First-principles data

compound; symmetry; case; method; remark; result; experiment
Be5Zr; P6/mmm; -; DFT (r2SCAN); -; volume 10.4 Å³ per atom; -
VPO4 (vanadium(III) orthophosphate); Pnma; -; r²SCAN+U; -; "field gradient Vzz (V) 5.71 ×10²¹ V/m²; field gradient's asymmetry (V) 0.85; quadrupole coupling size (V) 7.18 MHz; highest NQR line (V) 1.42 MHz; field gradient Vzz (P) 2.11 ×10²¹ V/m²; field gradient's asymmetry (P) 0.79"; -
CdNi2Sc3; P4/mmm; -; DFT (PBEsol); -; volume 17.2 Å³ per atom; -
Cu2MoO4; Fddd; -; DFT (r2SCAN); has imaginary modes; "most imaginary phonon frequency -21 cm-1; highest phonon frequency 936 cm-1; highest longitudinal phonon frequency at gamma 936 cm-1"; -
bcc copper; -; under an applied pressure of 2 GPa; DFT (r2SCAN); -; volume 11.3 Å³ per atom; Cu (Fm-3m) at ambient pressure: volume 11.81 Å³/atom (diffraction)
Rb2SnO3; Cmcm; -; hybrid DFT (HSE06); -; calculated band gap 3.93 eV; -
C6Ta5Zr; C2/m; -; DFT (r2SCAN); -; "permittivity at 633 nm (ε1) -7.6; permittivity at 633 nm (ε2) 7.8"; -
Cl7RbSn3; C2/m; -; r²SCAN+rVV10; -; "electrons per atom (filled shells, Rb 4p) 6.0; band centre from the valence band top (filled shells, Rb 4p) -10.00 eV; electrons per atom (filled shells, Sn 5s) 2.0; band centre from the valence band top (filled shells, Sn 5s) -4.68 eV; electrons per atom (filled shells, Sn 5p) 1.3; electrons per atom (filled shells, Cl 3p) 5.5"; -
(010) Ge2Ir surface; C2/m; top layer Ge2Ir, then Ge2Ir; DFT (r2SCAN); -; work function 4.72 eV; -
CoGa2Se4; P-3m1; -; r²SCAN+rVV10; -; "unscreened plasma energy of free electrons 1.48 eV; least unscreened plasma energy over polarisations 0.44 eV; lowest plasmon 18.14 eV; sunlight absorbed by an opaque piece 72 %; daylight through a 10 nm film 54 %; width of hyperbolic range 0.28 eV"; -
BiAuO2; P63/mmc; -; r²SCAN shifted to the HSE06 gap; -; "refractive index at 589 nm (across c) 2.68; refractive index at 589 nm (along c) 2.46"; -
F8Ni3Tl2; R-3m; -; r²SCAN+U; -; bulk modulus 31 GPa; -
CaPt4In6; I-42m; -; DFT (r2SCAN); -; "absorption of a small sphere in water (400 to 700 nm) 9.3 μm²/μm³; absorption of a small sphere in water (700 to 1350 nm) 4.0 μm²/μm³"; -
Li2MgNpSe4; P2/m; -; DFT (r2SCAN); -; "energy above hull 5 meV/atom; cohesive energy 3.95 eV/atom; density 5.53 g/cm³; formation energy with spin-orbit coupling -1.529 eV/atom"; -
rubidium carnallite (RbMgCl3·6H2O); -; -; DFT (r2SCAN); -; "field gradient Vzz (Rb) 0.67 ×10²¹ V/m²; field gradient's asymmetry (Rb) 0.64; quadrupole coupling size (Rb) 2.17 MHz; highest NQR line (Rb) 1.15 MHz; field gradient Vzz (Mg) 0.24 ×10²¹ V/m²; field gradient's asymmetry (Mg) 0.52"; -
AsBrCaSr; R3m; -; r²SCAN+rVV10 shifted to the HSE06 gap; -; "calculated onset above band gap 0.11 eV; onset of direct absorption at 10 per μm 2.53 eV; direct absorption at 589 nm 0.00 per μm; efficiency of an ideal solar cell 0.5 μm thick by direct absorption 17.3 %"; -